- RhYP in P2$_1$3: r2SCAN bulk modulus K 133 GPa
- ordered PbZr$_{0.5}$Ti$_{0.5}$O$_3$ in P4mm: r2SCAN bulk modulus K 108 GPa [expt.: PbZr0.5Ti0.5O3 (alloy): bulk modulus 76 GPa (ceramic, sample possibly porous)]
- LaHgPb in P63mc: r2SCAN bulk modulus K 51 GPa
- Pb$_2$NH in P$\bar{3}$m1: vdW-DF2 bulk modulus K 41 GPa
- C$_4$H$_{22}$Cl$_3$NdO$_{10}$ in P$\bar{1}$: r2SCAN+rVV10 bulk modulus K 28 GPa
- SnGa$_2$FeO$_6$ in P1: r2SCAN+U bulk modulus K 192 GPa
- AuAg$_3$Te$_2$ in P$\bar{1}$: r2SCAN+rVV10 bulk modulus K 34 GPa [expt.: AuAg3Te2 (cubic petzite, I4132): bulk modulus 52 GPa (powder, high-pressure XRD)]
- polonium(IV) oxide (PoO$_2$) in Fm$\bar{3}$m: r2SCAN bulk modulus K 185 GPa
- C$_{16}$H$_{14}$N$_2$O$_4$ in P$\bar{1}$: r2SCAN+rVV10 bulk modulus K 20 GPa
- GaIrRhZr in I$\bar{4}$m2: r2SCAN bulk modulus K 212 GPa
- magnesium selenate (MgSeO$_4$) in I$\bar{4}$: PBEsol bulk modulus K 12 GPa
- Ta2VIr3Ge3 in Imm2: r2SCAN bulk modulus K 210 GPa
- ordered BeTe$_{0.5}$Se$_{0.5}$ in Cmmm: PBEsol bulk modulus K 62 GPa
- RuScSi in P$\bar{6}$2m: r2SCAN bulk modulus K 170 GPa
- U$_3$O$_{10}$H$_2$ in P$\bar{1}$: r2SCAN bulk modulus K 59 GPa
- tetragonal WSi2 in I4/mmm: r2SCAN bulk modulus K 235 GPa [expt.: bulk modulus 222 GPa]
- ordered Hf$_{0.2}$Ti$_{0.8}$Zn in P4/mmm: r2SCAN bulk modulus K 118 GPa
- C$_{12}$H$_{21}$NO in P2$_1$: r2SCAN+rVV10 bulk modulus K 12 GPa
- MgZnS2 in P3m1: r2SCAN bulk modulus K 68 GPa
- K2NaInP2 in Ibam: r2SCAN+rVV10 bulk modulus K 28 GPa
- TaHg$_4$Bi$_2$F$_{12}$ in P1: r2SCAN bulk modulus K 21 GPa
- FeNi3 in Cmmm: r2SCAN bulk modulus K 208 GPa
- MgLuLiN$_2$ in P3m1: r2SCAN bulk modulus K 140 GPa
- Nb$_4$Ca$_3$KO$_{12}$ in Im$\bar{3}$: r2SCAN bulk modulus K 188 GPa